| Formula | Symmetry | Case | Theory | Remark | E_f [eV per atom] | experimental value |
|---|---|---|---|---|---|---|
| PdCu3Ag5 | Imm2, #44 | - | MACE-MPA-0 (machine-learned potential) | - | 0.0 | - |
| Ga2Al5As2Sb5 | R3m | - | HSE06 | - | -0.3 | - |
| Co3Pd | P-6m2, #187 | ferromagnetic | HSE06 | doubtful: it includes the strain energy of another functional's geometry | -0.1 | - |
| B2 ScAg | Pm-3m, #221 | - | RPBE | - | -0.3 | formation enthalpy = -52.5 kJ/mol |
| Sc4GeSe2O | P2/m | - | r²SCAN | - | -1.8 | - |
| Ti5Ni4Ru | P4/mmm, #123 | - | r²SCAN | - | -0.4 | - |
| KYNb2O6 | I-42m | - | r²SCAN | - | -2.9 | - |
| CaMgPd2Si2 | P-3m1, #164 | - | r²SCAN+rVV10 | doubtful: it includes the strain energy of another functional's geometry | -0.7 | - |